compound  symmetry  case  functional  remark  result  experiment
Ba2Ag3AuGa4  P-4m2, No. 115  -  DFT-r2SCAN  -  shear modulus 15.2 GPa; Young's modulus 41.8 GPa; Poisson ratio 0.38; density 7.63 g/cm³; hydrostatic bulk modulus 56.3 GPa; universal anisotropy index 2.3  -
Zr3NbC4  R-3m, No. 166  -  DFT-r2SCAN  metallic, and in good metals electrons carry most of the heat  bulk over shear modulus 1.34; longitudinal sound speed 8.55 km/s; transverse sound speed 5.23 km/s; mean sound speed 5.78 km/s; Debye temperature 740 K; minimum lattice thermal conductivity 2.0 W/(m K)  -
MnNi6Sn  P-6m2, No. 187  -  DFT-r2SCAN  -  field gradient Vzz (Mn) 0.28 ×10²¹ V/m²; field gradient's asymmetry (Mn) 0.00; quadrupole coupling size (Mn) 2.23 MHz; highest NQR line (Mn) 0.669 MHz; field gradient Vzz (Sn) 0.59 ×10²¹ V/m²; field gradient's asymmetry (Sn) 0.00  -
Sn2GeSi9  P3m1  +2.4% uniaxial strain along [0001]  LAK  -  computed band gap 0.00 eV  -
Ca4Bi2O (001) covered by Ni2In3 (01-11)  -  -  r2SCAN+rVV10  this method failed a lab check: work of separation  work of separation 0.939 J/m²  -
La2MgIn8  P4/mmm  -  DFT-r2SCAN  -  interband ε2 (3 eV) 8.6; interband ε2 (5 eV) 6.1  -
MgHgZn2Se4  I-42m, No. 121  -  r2SCAN+rVV10  -  lattice thermal conductivity along a at 300 K by the Boltzmann equation in r2SCAN 2.67 W/(m K); lattice thermal conductivity along b at 300 K by the Boltzmann equation in r2SCAN 2.67 W/(m K); lattice thermal conductivity along c at 300 K by the Boltzmann equation in r2SCAN 2.05 W/(m K); free path beyond which half of the heat is carried at 300 K by the Boltzmann equation in r2SCAN 20.7 nm; mean lattice thermal conductivity with one isotope of each element at 300 K by the Boltzmann equation in r2SCAN 2.51 W/(m K); share of the heat-carrying phonons' scattering that is by four-phonon collisions at 300 K by the Boltzmann equation in r2SCAN 24.1 %  -
Ba2UMoO6  Fm-3m  -  r2SCAN+U  -  mean electron effective mass 1.70 electron masses  -
chalcopyrite AgInSe2  -  biaxial ε_∥ = +1%, (110) plane  DFT-r2SCAN  -  volume 28.3 Å³ per atom  unstrained AgInSe2 (I-42d): volume 27.27 Å³/atom (diffraction)
LiTaO3  Pnma, No. 62  -  DFT-r2SCAN  -  bulk modulus 88 GPa  LiTaO3 (R3c): bulk modulus 125.9 GPa (single crystal, 298 K, constant E, Reuss value from measured single-crystal elastic constants)
Y3BiO3  C2/m, No. 12  Y_i, Δμ at the growth limit of lowest defect ΔH_f  r2SCAN with HSE06 band edges  -  formation energy with Fermi level at valence band top (charge +3) 5.65 eV; formation energy with Fermi level at valence band top (charge +2) 5.32 eV; formation energy with Fermi level at valence band top (charge +1) 5.11 eV; formation energy with Fermi level at valence band top (charge 0) 4.79 eV; formation energy with Fermi level at valence band top (charge -1) 4.89 eV; formation energy with Fermi level at valence band top (charge -2) 5.03 eV  -
La6AgAl2  Immm, No. 71  -  DFT-r2SCAN  -  mean Bader basin volume (La) 31.7 Å³; mean Bader basin volume (Ag) 38.0 Å³; mean Bader basin volume (Al) 30.7 Å³  -
Pt9Cu3B5  P-62m, No. 189  hole carriers  HSE06 + spin-orbit coupling  -  Seebeck coefficient at 600 K (doping 1e+18 per cm³) -19 μV/K; Seebeck coefficient at 600 K (doping 1e+19 per cm³) -19 μV/K; Seebeck coefficient at 600 K (doping 1e+20 per cm³) -19 μV/K; Seebeck coefficient at 600 K (doping 1e+21 per cm³) -18 μV/K  -
CaAu2O4  I41/a, No. 88  F_O  DFT-HSE06  further charges may be stable  transition level above valence band (+1/0) 2.04 eV; transition level below conduction band (+1/0) 1.31 eV; transition level above valence band (0/-1) 2.90 eV; transition level below conduction band (0/-1) 0.45 eV  -
InP/Hg0.25Cd0.1875Mg0.5625S0.75Te0.25 heterojunction (substrate: InP(110))  -  -  HSE06 + spin-orbit coupling  this method failed a lab check: barrier for electrons  electron barrier from the first layer into the second -0.0173 eV  -
CoNi3B2  Fmm2, No. 42  -  DFT-r2SCAN  -  density 8.30 g/cm³; energy above competing phases 21 meV/atom; cohesive energy 5.42 eV/atom; states at Fermi level 0.49 per eV per atom  -
C2H10CdCl4N2 (100)  P21/c, No. 14  Cl-terminated, with Cd beneath, from the bulk band edges  r2SCAN+rVV10  -  surface ionization energy 7.53 eV  -
amorphous Sn0.52Zn0.28Al0.2Ox  -  -  DFT-r2SCAN  a learned potential made the glass  static dielectric constant 12.810  -
AlNbO4  C2/m, No. 12  -  DFT-r2SCAN  -  gap slope with pressure 3.8 meV/GPa; computed gap slope with log volume -0.74 eV; computed least direct gap slope with log volume -1.81 eV; hydrostatic bulk modulus 193 GPa  -
NbWMo6  P4/mmm, No. 123  W_Mo^0 (site 1 of 3), 32-atom cell, μ_i = μ_i(pure element)  PET-OMAD-S (machine-learned potential)  -  formation energy -0.02 eV  -
Ba3Mg4Ge4  Immm  -  DFT-r2SCAN  -  plasma frequency 0.69 eV; rms Fermi velocity 2.66 ×10⁵ m/s; resistivity times mean free path 314 ×10⁻¹⁶ Ω m²; lowest plasma frequency 0.36 eV; highest plasma frequency 0.98 eV; resistivity times mean free path along best axis 170 ×10⁻¹⁶ Ω m²  -
CsBeAs  P4/nmm, No. 129  -  r2SCAN+rVV10  -  formation energy -0.45 eV per atom  -
Ge5Te6  R-3m, No. 166  -  optB88-vdW  doubtful: it includes the strain energy of another functional's geometry  formation energy -0.09 eV per atom  -
Y2Ru2Zn3  C2/m, No. 12  -  DFT-r2SCAN  -  field gradient Vzz (Y) 6.77 ×10²¹ V/m²; field gradient's asymmetry (Y) 0.51; field gradient Vzz (Ru) 7.02 ×10²¹ V/m²; field gradient's asymmetry (Ru) 0.69; quadrupole coupling size (Ru) 78.1 MHz; highest NQR line (Ru) 21.8 MHz  -
Ti6TaZn5  Immm, No. 71  -  DFT-r2SCAN  -  sizes of spin moments (with spin-orbit coupling, Ta) 0.18 μB  -
Ca5Cr3O12Cl  P63, No. 173  -  r2SCAN+U  -  electrons per atom (filled shells, Cr 3d) 3.9; band centre from the valence band top (filled shells, Cr 3d) -5.01 eV; electrons per atom (filled shells, Cl 3p) 5.8; band centre from the valence band top (filled shells, Cl 3p) -3.33 eV; electrons per atom (filled shells, O 2p) 5.0; band centre from the valence band top (filled shells, O 2p) -3.99 eV  -
Mo3Co3N  Fd-3m, No. 227  -  DFT-r2SCAN  -  bulk modulus 257 GPa  bulk modulus 350 GPa (powder, X-ray diffraction in a diamond anvil cell)
ZrPtSi3  P2/m, No. 10  -  DFT-r2SCAN  -  states at the Fermi level per eV per atom of its element (Zr 4d) 0.52; states at the Fermi level per eV per atom of its element (Pt 5d) 0.10; states at the Fermi level per eV per atom of its element (Si 3p) 0.13  -
CrFeCoGe  Imm2, No. 44  -  DFT-r2SCAN  -  quadrupole coupling size (Ge) 6.37 MHz; highest NQR line (Ge) 0.994 MHz  -
ordered RuAs1.5P0.5  Pm, No. 6  -  DFT-r2SCAN  signs depend on the cell's orientation  ions' part of the Pockels coefficient (r11) 0.26 pm/V; ions' part of the Pockels coefficient (r21) 0.78 pm/V; ions' part of the Pockels coefficient (r23) -0.06 pm/V; ions' part of the Pockels coefficient (r31) 0.38 pm/V; ions' part of the Pockels coefficient (r33) -0.12 pm/V; ions' part of the Pockels coefficient (r62) 0.19 pm/V  -
Ti3GaC  Cmcm, No. 63  -2.4% axial strain along [001] at fixed cross-section  DFT-r2SCAN  -  lowest optical phonon at the zone centre (negative if imaginary) 143.0 cm⁻¹  -
SrEuNiO2Br2  I4mm, No. 107  -  DFT-HSE06  -  sizes of the largest moments within atomic spheres (Eu) 6.79 μB; sizes of the largest moments within atomic spheres (Ni) 1.64 μB  -